First-principles data

formula; symmetry; case; functional; remark; result; experiment
CuFe2(P2O7)2; P21/c; -; r²SCAN+U; -; net magnetization 0.43 Bohr magnetons per atom; -
KRbTlI3; C2/c; -; LDA; -; heat of formation -1.50 eV per atom; -
Ba2CuIrO6; I4/m; -; r²SCAN; -; "ratio of bulk to shear moduli (K/G) 2.28; compressional wave velocity 4.99 km/s; transverse speed of sound 2.62 km/s; average speed of sound 2.93 km/s; Debye temp. 368 K; theoretical minimum κ_L 1.0 W/mK"; -
Cs2ThUS6; Fm-3m; -; r²SCAN + SOC; -; "SO split-off energy 0.045 eV; valence-band spin-splitting energy 0.00 meV; spin-splitting coefficient α_VB 0.00 eV Å; SOC-induced conduction-band spin splitting 0.00 meV; conduction-band spin-splitting coefficient α 0.00 eV Å"; -
RbSnBr2F; P21/m; -; r²SCAN+rVV10; -; "d_NN(Sn–F) 2.05 Å; d_NN(Rb–F) 2.86 Å; d_NN(Sn–Br) 2.97 Å"; -
ordered Hf0.5Ti0.5S2; C2/m; -; r²SCAN+rVV10; -; cohesive energy per atom with spin-orbit coupling (SOC) 5.55 eV per atom; -
Cs3Pm2YS6; C2/m; -; HSE06; 4f levels left out; theoretical E_gap 3.01 eV; -
cerussite (PbCO3); Pnma; -; r²SCAN; -; cell volume per atom 13.5 Å3/atom; volume = 13.54 Å³/atom (diffraction)
Zr3Mn2Cu; P4/mmm; -; r²SCAN; -; "R at λ = 450 nm 44 %; R at λ = 550 nm 50 %; R at λ = 633 nm 53 %; R at λ = 650 nm 54 %"; -
Bi2CrS4; C2/m; -; r²SCAN; -; theoretical VBM-to-CBM gap of the insulating spin channel 1.95 eV; -
Rb2PbPdF6; Fm-3m; -; r²SCAN; -; maximum local spin magnetic moment μ_spin within a sphere 1.37 Bohr magnetons; -
LiPN2; I-42d; -; r²SCAN+rVV10; -; bulk modulus 148 GPa; -
La2Ir3PdGa4; P-4m2; -; r²SCAN; -; "imaginary part of the dielectric constant due to interband transitions at 3 eV 13; imaginary part of the dielectric constant due to interband transitions at 5 eV 7.2"; -
SrYPt2Zn2; P-3m1; -; r²SCAN; -; "small-sphere absorption in water over the 400–700 nm range 22 μm²/μm³; small-sphere absorption in water over the 700–1350 nm range 6.3 μm²/μm³"; -
Cu2CdGeSe2S2; C2; Sb-on-Ge substitution (Sb_Ge), at the allowed chemical potentials that minimize its formation energy; r²SCAN with HSE06 band edges; -; formation energy for E_F in the middle of the band gap 1.22 eV; -
LuMg2Cr3S8; R-3m; -; r²SCAN; -; valence-band separation E_v1 − E_v2 within the VBM spin channel 0.04 eV; -